Computed values

[PBE] F–Si(O)–S–Si–CCH dimers at +1% strain: strain and steric energy = 1.13 eV per dimer, ionization energy (IE) = 4.91 eV
[PBE] TiCu [#51]: electronic DOS in a window of about ±0.2 eV centered on the Fermi energy = 1.162 states/eV per atom, ⟨vF⟩ = 2.650 10⁵ m/s, maximum site-projected spin moment = 0.000 μB
[r2SCAN] TlYbS2 [#166]: ρ_calc = 7.24 g/cm³, atomisation energy per atom = 4.01 eV atom⁻¹
[PBE] Sc8AlGaN10 [R-3m] (remark: doubtful: the gap is so narrow that the bands may be inverted): electron effective mass m* = 0.29 m₀
[r2SCAN] Ni2ScSbO6 [#146]: shear modulus G = 90 GPa, modulus of elasticity = 234 GPa
[PBEsol] NaI [#225], at 0.5 GPa: average volume per atom = 32 Å^3/atom [expt.: NaI (Fm-3m) at ambient pressure: volume 33.90 Å³/atom (diffraction)]
[r2SCAN+rVV10] MoO3 [#63]: frequency of the lowest-lying optical mode = 94 1/cm, maximum zone-center phonon frequency with LO-TO splitting = 1000 1/cm
[PBE] CaTiO2Te (11-20) surface [#156], 7.3 Å film: E_vac − E_VBM = 4.1 eV
[BLYP] MgVHg6 [P-6m2]: theoretical E_gap = 0.0 eV
[PBE] RbAuS [#63]: average volume per atom = 33 Å^3/atom [expt.: volume 29.63 Å³/atom (diffraction)]
[PBE+D3(BJ)] ZrMoSe2Te2 [#8], isolated sheet, 1 layer: electronic DOS in a window of about ±0.2 eV centered on the Fermi energy = 0.425 states/eV per atom
[PBEsol] Hf2TiN3 [#164]: ρ_calc = 11.56 g/cm³, average nearest-neighbor distance = 2.191 Å, unit cell dimension a = 3.126 Å, unit-cell edge length c = 7.581 Å, average Ti-site bond length (6 nearest neighbors) = 2.164 Å
[r2SCAN] Cu3Co3O8 [#115]: largest atomic magnetic moment = 2.34 μB, spontaneous magnetization = 0.00 T, magnitude of the spin polarisation P at the Fermi energy = 81 %, energy advantage of parallel spin alignment over the best alternative arrangement = -51 meV per magnetic atom
[HSE06] CuVMoO6 [#8]: theoretical smallest direct band-gap energy Eg,dir = 1.26 eV
[r2SCAN] PdPS [#60]: formation energy from the elements = -0.5 eV atom⁻¹
[r2SCAN] LuPt2Si2 [#129]: ρ_calc = 12.33 g/cm³, energy relative to competing phases = -16 meV atom⁻¹, atomisation energy per atom = 6.09 eV atom⁻¹, D(EF) = 0.45 per eV per atom
[HSE06] Rb4HgAs2 [#166]: theoretical smallest direct band-gap energy Eg,dir = 1.32 eV
[LDA+SOC] L12 TiPd3 [#221]: formation energy from the elements = -0.7 eV atom⁻¹ [expt.: TiPd3 (P63/mmc): formation enthalpy -260 kJ/mol, or -0.6737 eV/atom (powder, direct synthesis calorimetry)]
[r2SCAN] orthorhombic MgSnN2: r2SCAN electronic dielectric constant = 5.46
[r2SCAN] KLaZn2O4 [P-3m1]: average volume per atom = 15 Å^3/atom
[r2SCAN] Ta4As3Te [P-6m2]: net magnetization = 0.0 μ_B/atom
[PBEsol+DMFT at 600 K with a fixed double counting] D019 Ni3Sn, double counting: fixed, kelvin: 600: magnetic-ion contribution to the states at the poorer edge of the DMFT gap (0 if there is no gap or a wide band sets it) = 0.0 %
[PBE] Dy2Ir5B2 [#166]: ρ_calc = 15.93 g/cm³, energy relative to competing phases = -21 meV atom⁻¹, D(EF) = 0.38 per eV per atom
[RPBE] AlB2-type ZrB2 [#191], at 2.5 GPa: average volume per atom = 10 Å^3/atom [expt.: ZrB2 (P6/mmm) at ambient pressure: volume 10.18 Å³/atom (diffraction)]
[r2SCAN] Li2BeSiS4 [I-4]: net magnetization = 0.0 μ_B/atom
[r2SCAN+U+rVV10] Na3GdMn2O6 [#2]: formation energy from the elements = -2.3 eV atom⁻¹
[PBE] Ta2NbTe6 [#8]: formation energy from the elements = -0.4 eV atom⁻¹
[PET-OMat-S (machine-learned potential)] Y2C [R-3m], +3% biaxial strain in the (0001) plane: average volume per atom = 24 Å^3/atom [expt.: unstrained Y2C (R-3m): volume 22.71 Å³/atom (diffraction)]
[r2SCAN] Ac3Au2Si2 [#44]: average volume per atom = 28 Å^3/atom
[r2SCAN] Bi4O7 [#2]: high-frequency dielectric constant ε∞ = 6.16
[HSEsol] LaInSe2 [#38]: average volume per atom = 26 Å^3/atom
[a learned potential, on a structure that the potential relaxed and DFT didn't] Mn2OCl2 [#139]: volume after relaxation with a machine-learning interatomic potential instead of DFT = 18.62 Å^3/atom, MLIP formation energy (MLIP-relaxed structure, no DFT relaxation) = -1.698 eV atom⁻¹, ML-potential decomposition energy (negative if stable, structure relaxed by the potential and not by DFT) = 141 meV atom⁻¹